Formula	Space group	System	Method	Remark	Computed band gap E_g [eV]	expt.
Tl₂FeSnF₆	#59	-	HSE06 hybrid DFT	-	2.30	-
Au2SiSe3	Cmc21	-	HSE06 hybrid DFT	doubtful: it relaxed to a cell whose proportions differ from the given one's by over 8%	2.51	-
Ca8RhAu2	C2/m	-	r2SCAN meta-GGA	-	0.00	-
NbFeP	#62	-	r2SCAN meta-GGA	-	0.00	-
ordered YTaGe₀.₅Si₀.₅	#99	-	r2SCAN meta-GGA	-	0.00	-
HfNb4	C2/m	-	HSE06 hybrid DFT	-	0.00	-
CsScNpS5	Cmcm	-	HSE06 hybrid DFT	-	1.65	-
HfAl3C2N2	C2/m	on the lattice of HfMo3C2N2	HSE06 hybrid DFT	-	0.00	-
ordered In₀.₅Ga₁.₅NAs	#160	12 GPa	HSE06 hybrid DFT	-	0.00	-
Hf₃Zr₂C₂	#156	-	DFT (PBEsol)	-	0.00	-
Ti(SO₄)₂	#146	-	HSE06 hybrid DFT	-	3.93	-
Cs₂CaZn₂Se₃S	#8	cell parameters taken from Cs₂SrZn₂Se₃S	HSE06 hybrid DFT	-	2.84	-
ordered WOI₀.₅Br₁.₅	#1	-	r2SCAN+rVV10	-	0.00	-
C₈H₁₀N₄O₂	#14	-	r2SCAN+rVV10	-	2.55	-
ordered Mg₀.₅Zn₀.₅Se₀.₅Te₀.₅	#24	8 GPa	r2SCAN meta-GGA	-	2.20	-
AuCd₈In₁₅Ge₈As₃₂	#82	-	HSE06 hybrid DFT	-	0.00	-
AlPaVO₆	#149	-	HSE06 hybrid DFT	-	2.75	-
Pd₄Cu₅	#139	-	DFT (PBEsol)	-	0.00	-
Ti2W7Sn	P4/mmm	-	r2SCAN meta-GGA	-	0.00	-
SbAs	#160	geometry: r2SCAN-rVV10	HSE06 hybrid DFT	-	0.00	band gap = 0 eV (metallic, no gap)
CuZn6Al2	C2/m	-	r2SCAN meta-GGA	-	0.00	-
rock salt AlP	-	-	r2SCAN+D3(BJ)	-	0.00	AlP (zincblende, F-43m): band gap = 2.45 eV (298 K, indirect)
TiMo2Ru	F-43m	at 9 GPa	r2SCAN meta-GGA	-	0.00	-
Ac₂CrO₆	#15	-	r2SCAN+U	-	2.02	-